Task: estimate the r²SCAN+rVV10 result for amorphous Al52Ti35Ta13 oxide (remark: a learned potential made the glass; this method failed its lab check; its conductivities tend to be low).
Answer: κ_AF at 100 K 0.453 W/m·K, κ_AF at 150 K 0.694 W/m·K, κ_AF at 200 K 0.880 W/m·K, κ_AF at 250 K 1.02 W/m·K, κ_AF at 400 K 1.25 W/m·K and κ_AF at 500 K 1.33 W/m·K

Task: estimate the r2SCAN result for La4Ni2Pd in Cc.
Answer: E_f -0.4 eV per atom

Q: What does r²SCAN+rVV10 give for Sn3S in Pmm2 (remark: has imaginary modes; without LO-TO splitting)?
A: The ω_max(Γ) is 196 cm-1.

In experiments on InVO4 (Cmcm), the volume is 13.53 Å³/atom (diffraction).
Task: estimate the PET-OMAD-S (machine-learned potential) result for InVO4 in I4_1/a.
Answer: atomic volume 11 Å³ per atom

Q: What does r2SCAN give for Ba2MgC6O6N6 in R-3?
A: The abs(C_Q) for O is 7.68 MHz, the position of the highest-frequency peak in the oxygen NQR spectrum is 2.05 MHz, the electric field gradient V_zz at N is -5.78 ×10²¹ V/m², the N quadrupolar asymmetry parameter η_Q is 0.80, the abs(C_Q) for N is 2.85 MHz and the position of the highest-frequency peak in the nitrogen NQR spectrum is 2.71 MHz.

Q: What does r²SCAN+rVV10 give for Na5UTe5 in C2/m?
A: The magnitude of the U spin magnetic moment with spin-orbit coupling is 1.55 μB.

Q: What does r²SCAN+rVV10 give for MnPt3O8 in R-3m?
A: The net magnetic moment μ is 0.0 μB/atom.

Q: What does PBEsol give for MgYZr2C in P4/mmm?
A: The intrinsic resistivity at 300 K is 49 μΩ·cm.